DFT results

Crystal  Space group  Case  Functional  Calculated lowest direct band-gap energy E_dir [eV]  observed
In2GaP2As  I-4m2  -  r2SCAN meta-GGA  0.902  -
ScAl₂N₃  P3m1, no. 156  -  GGA-PBE  3.091  -
lanthanum gallate  Imma, no. 74  under uniaxial strain of +1.5% in the [001] direction  PBE+D3  3.183  unstrained LaGaO3 (orthorhombic perovskite, Pnma): band gap 4.4 eV
Al₂GaNP₂(112̄0) surface  P3m1, no. 156  3.6 Å thick  HSE03  2.435  -
Ca₂PI  R3̄m, no. 166  under 4 GPa pressure  HSE06@PBE  2.500  -
MgZn₂S₃  I4̄m2, no. 119  -  GGA-PBE  2.252  -
TaNb₂VO₁₀  Pm, no. 6  uniaxial strain ∥ [010]: +2.4%, transverse dimensions constant  HSE06 hybrid DFT  2.954  -
Ga₅AlPAs₅  P3m1, no. 156  -  HSE06@PBE  1.210  -
ordered Sc₀.₂₅In₀.₂₅Al₀.₅N  P4mm, no. 99  lattice fixed to that of ScGaAl₂N₄  GW (G₀W₀@PBE)  1.795  -
CdHgBe2S4  P3m1  -  PBE0@PBE  2.623  -
rock salt silver bromide  Fm3̄m, no. 225  under 6 GPa pressure  GFN1-xTB (tight binding)  3.297  AgBr (phase not stated) at ambient pressure: smallest direct gap 4.44 eV (4.2 K, exciton peak plus binding energy, optical absorption)
ordered Sn₀.₂₅Ge₀.₇₅Se  Pm, no. 6  under uniaxial strain of +2% in the [100] direction  HSE06@PBE  1.430  -
c-boron phosphide  -  under uniaxial strain of +1% in the [111] direction  GW (G₀W₀@PBEsol)  4.148  BP (F-43m): smallest direct gap 4.25 eV (film, photo- and electroreflectance)
BaB2ZrO6  R-3  -3% biaxial strain in the (0001) plane, other dimensions held  HSE06@PBE  6.992  -
aluminum nitride  -  under 4.5 GPa pressure  r2SCAN meta-GGA  5.118  AlN (wurtzite, P63mc) at ambient pressure: band gap 6.2 eV (298 K)
cubic barium fluoride  Fm3̄m, no. 225  under 2 GPa pressure  GW (G₀W₀@PBEsol)  10.05  BaF2 (fluorite, Fm-3m) at ambient pressure: smallest direct gap 11.0 eV (single crystal, Γ15-Γ1 interband transition, above exciton peak, reflection spectra)